formula, symmetry, case, experiment, theory, remark, result
CsScTe2, R-3m, -, -, r2SCAN+rVV10, -, formation energy -1.48 eV/atom
Lu3Y13O24, C2, -, -, r2SCAN, signs depend on the cell's orientation, ions' part of the Pockels coefficient (r12) 0.17 pm/V; ions' part of the Pockels coefficient (r32) -0.08 pm/V; ions' part of the Pockels coefficient (r61) 0.09 pm/V; ions' part of the Pockels coefficient (r43) -0.06 pm/V; ions' part of the Pockels coefficient (r22) 0.04 pm/V; ions' part of the Pockels coefficient (r41) -0.03 pm/V
Sr2IrAl, R3m, 193Ir Mössbauer spectrum, -, r2SCAN+rVV10, -, isomer shift against Ir metal (Ir) 1.66 mm/s
Ta0.35La0.34Hf0.31O2.005 glass, -, -, -, r2SCAN+rVV10, a learned potential made the glass, Cahill-Pohl minimum thermal conductivity at 300 K 0.77 W/(m K); Cahill-Pohl minimum thermal conductivity at high temperature 0.83 W/(m K); longitudinal speed of sound 4.36 km/s; transverse speed of sound 2.19 km/s
Fe5Ge, Cmmm, -, -, PET-OMat-S (machine-learned potential), -, lowest optical phonon at the zone centre (negative if imaginary) 98.59 cm⁻¹
2H-niobium(IV) selenide, -, -, volume 21.44 Å³/atom (diffraction), r2SCAN+rVV10, -, volume 22.4 Å³/atom
Pb3SnO, Pm-3m, -, -, MACE-MPA-0 (machine-learned potential), without LO-TO splitting, highest zone-center phonon frequency 85 cm-1
Ti2W2C3, C2/m, -, -, r2SCAN, -, field gradient Vzz (Ti) 1.70 ×10²¹ V/m²; field gradient's asymmetry (Ti) 0.08; quadrupole coupling size (Ti) 10.1 MHz; highest NQR line (Ti) 2.17 MHz; field gradient Vzz (W) -18.0 ×10²¹ V/m²; field gradient's asymmetry (W) 0.24